| crystal | space group | system | measured | functional | remark | result |
|---|---|---|---|---|---|---|
| amorphous Si$_{0.65}$Sr$_{0.21}$Al$_{0.14}$O$_{0.86}$N$_{0.57}$ | - | - | - | r2SCAN+rVV10 | a learned potential made the glass | Cahill-Pohl minimum thermal conductivity at 300 K 1.1 W/(m·K); Cahill-Pohl lower limit to the thermal conductivity at high T 1.4 W/(m·K); longitudinal wave velocity 6.46 km/s; transverse speed of sound 3.67 km/s |
| SiO$_{2}$ (001) [P4$_{1}$2$_{1}$2] grown on orthorhombic Mg$_{2}$SiO$_{4}$ (010) | - | - | - | r2SCAN+rVV10 with HSE06 band edges | - | valence band offset ΔE$_{v}$ (positive if lower in Mg$_{2}$SiO$_{4}$) -0.975 eV; conduction band offset ΔE$_{c}$ (positive if lower in Mg$_{2}$SiO$_{4}$) -0.201 eV |
| Mn$_{3}$NP | Cmcm, #63 | no spin | - | r2SCAN | - | volume per atom 10 Å³/atom |
| Y$_{2}$Rh$_{2}$Zn | Immm, #71 | - | - | r2SCAN | - | wavelength of the reflectance dip 480 nm; reflectance at the dip minimum 44 % |
| ErMn$_{6}$Sn$_{6}$ | P6/mmm, #191 | - | - | r2SCAN | - | net non-4f magnetic moment 0.00 μB per formula unit |
| magnesium tantalate | P4$_{2}$/mnm, #136 | electron transport | - | HSE06 + spin-orbit coupling | - | S at carrier concentration 1e+18 cm⁻³ and T = 600 K -728 μV/K; S at carrier concentration 1e+19 cm⁻³ and T = 600 K -530 μV/K; S at carrier concentration 1e+20 cm⁻³ and T = 600 K -332 μV/K; S at carrier concentration 1e+21 cm⁻³ and T = 600 K -135 μV/K |
| LiHg$_{2}$InTe$_{4}$ | I$\bar{4}$, #82 | temperature: 600, bands: hse06, carriers: holes, doping: 19 | - | AMSET without the carriers' screening of phonons (r2SCAN's bands fitted to HSE06's, with spin-orbit coupling) | - | μ$_{p}$ at 600 K from AMSET 18 cm2/V·s; AMSET hole mobility along the second-best axis at 600 K 18 cm2/V·s; ratio of POP to total scattering rate for holes in the pristine crystal at T = 600 K 96 %; polar optical phonon scattering rate of holes in the pure crystal at 600 K 167.0 per ps; hole drift mobility μ computed using AMSET at a carrier density of 10¹⁹ cm⁻³ and 600 K 17 cm2/V·s; p-type conductivity at p = 10¹⁹ cm⁻³ and 600 K (AMSET) 27 S/cm |
| orthorhombic lanthanum lutetium oxide | - | - | - | HSE06 | - | electronic part of the relative permittivity (ε$_{el}$) 4.08; refractive index 2.02; optical anisotropy Δn 0.049; R (below E$_{g}$) 0.114; optical polarizability 8.85 Å³ per formula unit |
| NdSF | P4/nmm, #129 | at 600 K | - | r2SCAN | - | lattice contribution to the thermal conductivity along a within one grain of size 100 nm 2.3 W/(m·K); lattice thermal conductivity along the b axis within a single 100 nm grain 2.3 W/(m·K); lattice thermal conductivity along the c axis within a single 100 nm grain 2.0 W/(m·K) |
| dysprosium dialuminide | Fd$\bar{3}$m, #227 | - | - | r2SCAN | - | ΔH$_{f}$ -0.6 eV per atom |
| ScCo$_{2}$NiC | P4/mmm, #123 | - | - | r2SCAN | - | worst-axis resistivity scaling figure of merit ρ$_{0}$ × λ 25.8 ×10⁻¹⁶ Ω m²; spin polarisation of the current 36 % |
| YPd$_{4}$In$_{2}$Ga | R$\bar{3}$m, #166 | - | - | r2SCAN | - | average partial charge on yttrium by Bader partitioning 1.74 e; average partial charge on palladium by Bader partitioning -0.76 e; average partial charge on indium by Bader partitioning 0.39 e; average partial charge on gallium by Bader partitioning 0.53 e |
| tetragonal AgIn$_{5}$Se$_{8}$ (001) covered by tetragonal SrHBr (001) | - | - | - | r2SCAN+rVV10 | - | work of interfacial separation 0.351 J/m²; d$_{min}$ (film–substrate) 3.00 Å; interface dipole Δ -0.0128 eV |
| Sc$_{2}$ZrTe$_{2}$ | I4/mmm, #139 | - | - | r2SCAN | - | volume per atom 27 Å³/atom |
| indium(III) sulfide | C2/m, #12 | +3% biaxial strain in the (001) plane, other dimensions held | unstrained In2S3 (I41/amd): band gap 2.12 eV (powder, optical characterisation) | PBEsol | - | theoretical band gap 0.9 eV |
| monoclinic AlGa$_{3}$N$_{4}$ (010) [wurtzite (11-20)] covered by tetragonal TiAl (101) | - | - | - | r2SCAN+rVV10 | this method failed a lab check: work of separation | work of interfacial separation 2.66 J/m² |